Ag5SrSe4 (Immm) by DFT-r2SCAN → states at the Fermi level per eV per atom of its element (Ag 4d) 0.23, states at the Fermi level per eV per atom of its element (Sr 4d) 0.14, states at the Fermi level per eV per atom of its element (Se 4p) 0.84
B2O3-Al2O3 glass (molar ratio 57:43) by r²SCAN with HSE06's shift (remark: a learned potential made the glass) → calculated Tauc gap 7.099 eV, refractive index at 633 nm 1.568
chalcopyrite-type CuPN2, hydrogen at an interstitial site by r²SCAN with HSE06 band edges (remark: further charges may be stable) → zero phonon line (hole capture at charge -1) 2.17 eV, relaxation energy (hole capture at charge -1) 0.76 eV, emission peak if radiative (hole capture at charge -1) 1.40 eV
tetragonal TiSrO3 (I4/mcm), pair made of a niobium atom occupying a titanium lattice site and a magnesium atom occupying a titanium lattice site by DFT-r2SCAN (remark: sensitive to the host's soft mode; the perfect host can distort, which the reference lacks; the host may rearrange around Mg_Ti–Nb_Ti(+1)) → transition level above valence band (+1/-1) -0.15 eV
Cu2AgSbSe4 (I-42m) by DFT-r2SCAN → bulk modulus 59 GPa
CuBaP (P-6m2) by DFT-r2SCAN (remark: may be too low, without LO-TO splitting) → highest phonon frequency 287 cm-1
TiSTe (P-3m1) by rVV10 → lowest optical phonon at the zone centre (negative if imaginary) 31.97 cm⁻¹
Co9Ta2Zr (R-3m) by DFT-r2SCAN → states at the Fermi level 1.16 per eV per atom
C10H6B2N4F4 (C2/m) by r²SCAN+rVV10 → field gradient Vzz (B) 0.172 ×10²¹ V/m², field gradient's asymmetry (B) 0.36, quadrupole coupling size (B) 0.169 MHz, highest NQR line (B) 0.086 MHz, field gradient Vzz (N) 7.44 ×10²¹ V/m², field gradient's asymmetry (N) 0.29
Ni6Y5 (Cmmm) by DFT-r2SCAN → states at the Fermi level per eV per atom of its element (Y 4d) 0.62, states at the Fermi level per eV per atom of its element (Ni 3d) 0.53
SnPbO3 (C2/m), under biaxial strain of +0.75% in the (001) plane by DFT-HSE06 → calculated smallest direct gap 3.194 eV; vs experimental value: unstrained SnPbO3 (Fd-3m): band gap 2.8 eV (powder, UV-vis diffuse reflectance)
CuLaSe2 (P2/m) by r²SCAN+rVV10 → rms displacement along one axis at 298 K (La) 0.095 Å, rms displacement along one axis at 298 K (Cu) 0.128 Å, rms displacement along one axis at 298 K (Se) 0.099 Å
HfTa5Mn6 (Cmmm) by DFT-r2SCAN → resistivity times mean free path along worst axis 16.5 ×10⁻¹⁶ Ω m²
Pm-3m CsPbCl3(100) on I-4 ZnGa2Te4(001) by r²SCAN+rVV10 → work of separation 0.553 J/m², shortest distance across 2.29 Å, interface dipole -1.04 eV
NaClO2 (C2/c) by DFT-HSE06 → calculated band gap 4.30 eV
TiIn2NiO6 (R3) by r²SCAN+U → log moment slope with log volume 0.03, hydrostatic bulk modulus 174 GPa
WSeS (P-6m2) by r²SCAN+rVV10 → specific heat at 300 K 0.226 J/(g K)
LuPdAs (P-62m), holes by HSE06+SOC → Seebeck coefficient at 300 K (doping 1e+18 per cm³) -6 μV/K, Seebeck coefficient at 300 K (doping 1e+19 per cm³) -6 μV/K, Seebeck coefficient at 300 K (doping 1e+20 per cm³) -1 μV/K, Seebeck coefficient at 300 K (doping 1e+21 per cm³) 23 μV/K
MgZrN2 (Pnma) by r²SCAN shifted to the HSE06 gap → refractive index at long wavelengths 2.43, electronic permittivity 5.91, refractive index at 589 nm 2.56, birefringence at long wavelengths 0.099, birefringence at 589 nm 0.150, onset of direct absorption at 1 per μm 2.95 eV
NiAl on top of 3C-SiC(110) by r²SCAN with HSE06 band edges (remark: this method failed its lab check) → electron barrier 0.71 eV, hole barrier 1.51 eV; vs experimental value: NiAl on SiC (6H): Schottky barrier for holes 1.37 eV (p-type, I-V)
WTaSi2 (R-3m) by rVV10 → density of states within about 0.2 eV of the Fermi level 0.735 states/eV per atom, mean Fermi velocity 4.600 10⁵ m/s
NpNaFr2Cl6 (Fm-3m) by r²SCAN+U → mean Bader basin volume (Fr) 44.8 Å³, mean Bader basin volume (Na) 9.0 Å³, mean Bader basin volume (Np) 20.6 Å³, mean Bader basin volume (Cl) 35.4 Å³
PdRh6Ru (P4/mmm) by DFT-r2SCAN → shear modulus 154 GPa, Young's modulus 390 GPa, Poisson ratio 0.26, density 12.4 g/cm³, hydrostatic bulk modulus 275 GPa, universal anisotropy index 0.28
MgSi2O5 (Cmcm) by DFT-PBEsol → volume 9.5 Å³/atom